Simulation summary

We ran r2SCAN+U shifted to the HSE06 gap on tetragonal BiCrMnO₆ (space group #102) and found that its n(0) is 2.54, its ε∞ is 6.44, its refractive index at 589 nm is 2.86, its birefringence Δn at long wavelengths is 0.194, its refractive-index anisotropy at 589 nm is 0.111 and its optical absorption edge at 1 μm⁻¹ (direct transitions only) is 2.02 eV.
When SrBiGaO4 (space group Cmcm) is calculated with r2SCAN shifted to the HSE06 gap + spin-orbit coupling, the n(0) is 2.06, the ε∞ is 4.26, the refractive index at 589 nm is 2.16, the birefringence Δn at long wavelengths is 0.189, the refractive-index anisotropy at 589 nm is 0.231 and the Vd is 14.
We ran r2SCAN shifted to the HSE06 gap on orthorhombic Ca₃P₂Pt (space group #62) and found that its n(0) is 3.60, its ε∞ is 13.0, its refractive index at 589 nm is 3.41, its birefringence Δn at long wavelengths is 0.631, its refractive-index anisotropy at 589 nm is 0.986 and its optical absorption edge at 1 μm⁻¹ (direct transitions only) is 0.60 eV.
We ran r2SCAN shifted to the HSE06 gap on trigonal O₂₅P₆Sr₁₀ (space group #143) and found that its n(0) is 1.66, its ε∞ is 2.75, its refractive index at 589 nm is 1.67, its birefringence Δn at long wavelengths is 0.005, its refractive-index anisotropy at 589 nm is 0.008 and its Vd is 59.
We ran r2SCAN+rVV10 shifted to the HSE06 gap on rhombohedral Dy₃HfRb₃S₈ (space group #166) and found that its n(0) is 2.19, its ε∞ is 4.79, its refractive index at 589 nm is 2.31, its birefringence Δn at long wavelengths is 0.134, its refractive-index anisotropy at 589 nm is 0.175 and its Vd is 13.
When triclinic C₉H₁₃Ga (space group #2) is calculated with r2SCAN+rVV10 shifted to the HSE06 gap, the n(0) is 1.75, the ε∞ is 3.08, the refractive index at 589 nm is 1.80, the birefringence Δn at long wavelengths is 0.233, the refractive-index anisotropy at 589 nm is 0.265 and the Vd is 24.
When orthorhombic ClLuS (space group #59) is calculated with r2SCAN+rVV10 shifted to the HSE06 gap, the n(0) is 2.11, the ε∞ is 4.46, the refractive index at 589 nm is 2.18, the birefringence Δn at long wavelengths is 0.170, the refractive-index anisotropy at 589 nm is 0.211 and the Vd is 21.
When triclinic C₁₆H₂₆Co₂O₄P₂ (space group #2) is calculated with r2SCAN+rVV10 shifted to the HSE06 gap, the n(0) is 1.77, the ε∞ is 3.14, the refractive index at 589 nm is 1.82, the birefringence Δn at long wavelengths is 0.117, the refractive-index anisotropy at 589 nm is 0.140 and the Vd is 24.
We ran r2SCAN+rVV10 shifted to the HSE06 gap on Cu2TiF8 (space group C2/m) and found that its n(0) is 1.59, its ε∞ is 2.53, its refractive index at 589 nm is 1.61, its birefringence Δn at long wavelengths is 0.101, its refractive-index anisotropy at 589 nm is 0.109 and its Vd is 51.
As measured, KTaO3 (Pm-3m) has a refractive index of 2.216 (single crystal) and an electronic permittivity of 4.3 (single crystal, infrared reflectivity). We ran r2SCAN shifted to the HSE06 gap on KTaO3 (space group Pm-3m) and found that its n(0) is 2.11, its ε∞ is 4.45, its refractive index at 589 nm is 2.18, its Vd is 22, its optical absorption edge at 1 μm⁻¹ (direct transitions only) is 4.26 eV and its computed onset energy in excess of the band gap Eg is 0.68 eV.
When monoclinic Li₃PmSe₆Tb₂ (space group #12) is calculated with r2SCAN shifted to the HSE06 gap, the n(0) is 2.48, the ε∞ is 6.16, the refractive index at 589 nm is 2.67, the birefringence Δn at long wavelengths is 0.111, the refractive-index anisotropy at 589 nm is 0.150 and the optical absorption edge at 1 μm⁻¹ (direct transitions only) is 3.34 eV.
When tetragonal Ga₄GePb₄S₁₂ (space group #114) is calculated with r2SCAN shifted to the HSE06 gap, the n(0) is 2.60, the ε∞ is 6.79, the refractive index at 589 nm is 2.80, the birefringence Δn at long wavelengths is 0.028, the refractive-index anisotropy at 589 nm is 0.039 and the Vd is 11.